Computed values

trigonal Nb4Al4Si2C9 (space group P-3m1) / r2SCAN / formation energy -0.35 eV/atom
hexagonal Th4Pa3Ru3 (space group P6_3mc) / LDA / volume 23.8 Å³/atom
orthorhombic Ca2Sn (space group Pnma) / r2SCAN / density 3.45 g/cm³ / energy above competing phases -64 meV/atom / cohesive energy 3.24 eV/atom [observed: density 3.47 g/cm³ (single crystal, 273 K)]
orthorhombic In3AlAs4 (space group Amm2) / r2SCAN / density 5.165 g/cm³ / mean distance to the nearest neighbour 2.550 Å
cubic BAs / r2SCAN / volume 13.7 Å³/atom [observed: volume 13.63 Å³/atom (diffraction)]
hexagonal InNb6S8 (space group P-6) / r2SCAN / density 5.60 g/cm³ / energy above competing phases -6 meV/atom / cohesive energy 5.53 eV/atom / states at Fermi level 0.19 per eV per atom
GaSb / revPBE+D3(BJ) / volume 28.5 Å³/atom
hexagonal La2O3 (space group P-3m1) / BEEF-vdW / density 6.42 g/cm³ [observed: density 6.51 g/cm³ (approximate)]
NaMg4AlP4 (space group C2/m), gap: HSE06, wavelength: 450, thickness: 500 / an independent-particle absorption spectrum (r²SCAN, shifted to HSE06's gap) / calculated height of the onset of absorption above the band gap 0.37 eV / refractive index at 450 nm 3.44 / birefringence at 450 nm 0.278
NaAgO2 (space group Cmcm) / r2SCAN / calculated least direct gap 1.27 eV
tetragonal CeMn2Ge2 (space group I4/mmm) / r2SCAN / largest atomic moment 3.65 μB / magnetisation 0.00 T / size of the spin polarisation at Fermi level 0.0 % [observed: saturation moment per atom 0.62 μB (ThCr2Si2 type, powder, 4.2 K, at 20 kOe, Faraday method)]
WTe2 (space group R3m) / vdW-DF2 / volume 30.2 Å³/atom
CaCoRuAs2 (space group I-4m2) / r2SCAN / calculated band gap 0.00 eV
tetragonal Ga4As3Sb (space group I-42m) / PET-OMAD-S (machine-learned potential) / bulk modulus 60 GPa
tetragonal LiCuO (space group I4/mmm), (110)-oriented surface, 6.0 Å thick film / PBE / surface electron affinity 2.30 eV
monoclinic AlB2AsO6 (space group C2) / r2SCAN / density 2.87 g/cm³ / energy above competing phases 53 meV/atom / cohesive energy 5.97 eV/atom
hexagonal Y2Rh3Si (space group P6_3/mmc) / r²SCAN+rVV10 / formation energy -0.97 eV/atom
Mg2MnF6 (space group P42/mnm) / r2SCAN / density 3.47 g/cm³ / energy above competing phases 8 meV/atom / cohesive energy 4.84 eV/atom
orthorhombic Li4CuHgO4 (space group Pmm2) / r2SCAN / magnetic moment 0.00 μB/atom
TlYS2 (space group R-3m) / WC / calculated smallest direct gap 2.304 eV
hexagonal Li3Sb (space group P6_3/mmc), (0001)-oriented surface, 8.3 Å thick film / RPBE+D3 / surface electron affinity 1.96 eV [observed: Li3Sb (hexagonal, P63/mmc): surface electron affinity 2.9 eV (n-type photocathode)]
perovskite KMgF3 (space group Pm-3m), +1.6% (001) biaxial strain / PBEsol / lowest optical phonon at the zone centre (negative if imaginary) 131.9 cm⁻¹ / mean lattice thermal conductivity at 300 K 5.197 W/(m K) / lattice thermal conductivity across the c axis at 300 K 4.823 W/(m K) / lattice thermal conductivity along the c axis at 300 K 5.945 W/(m K) / mean lattice thermal conductivity at 300 K with a single isotope of each element 5.243 W/(m K) [observed: unstrained KMgF3 (Pm-3m): thermal conductivity 10 W/(m K) (295 K)]
Cs2AgBiCl6 double perovskite / PET-OMat-S+D3(BJ) (machine-learned potential) / volume 31.4 Å³/atom [observed: volume 31.43 Å³/atom (293 K, diffraction)]
hexagonal Be (space group P6_3/mmc) / r2SCAN / density of states within about 0.2 eV of the Fermi level 0.071 states/eV per atom / Drude plasma energy (mean over directions) 6.044 eV / Drude plasma energy (in the basal plane) 6.449 eV / Drude plasma energy (along c) 5.136 eV / resistivity times mean free path, ρλ (mean over directions) 18.24 10⁻¹⁶ Ω m² / resistivity times mean free path, ρλ (in the basal plane) 16.45 10⁻¹⁶ Ω m²
orthorhombic AlAsO4 (space group C222_1) / r2SCAN / formation energy -2.16 eV/atom [observed: AlAsO4 (P3121): formation enthalpy -1431.1 kJ/mol (298.15 K)]
monoclinic AgHgBr3 (space group Cc) / r2SCAN / density 5.75 g/cm³ / energy above competing phases 32 meV/atom / cohesive energy 1.96 eV/atom
orthorhombic LiGeBr3 (space group Pna2_1) / r²SCAN+rVV10 / largest Brillouin figure n⁷p²/ρv 2824.3 10⁻⁹ m² s/kg / change of the mean refractive index with pressure 68.76 10⁻³ per GPa / largest stress-optic coefficient 58.49 per TPa / largest acousto-optic figure of merit for longitudinal sound 208.7 10⁻¹⁵ s³/kg
monoclinic CaAl2S4 (space group Pc) / r²SCAN+rVV10 / density 2.26 g/cm³ / cohesive energy 4.71 eV/atom
SrMg2N2 (space group P-3m1), +1.6% biaxial strain in the (0001) plane / GW (G0W0@PBEsol) / calculated band gap 2.67 eV
rhombohedral GeSi2C2 (space group R3m) / r²SCAN+rVV10 / calculated band gap 0.00 eV
Li2NiCoO4 (space group P2/m) / r²SCANh / volume 8.1 Å³/atom
Hg4Te3S (space group P-43m) / PBEsol / elastic Debye temperature 127.5 K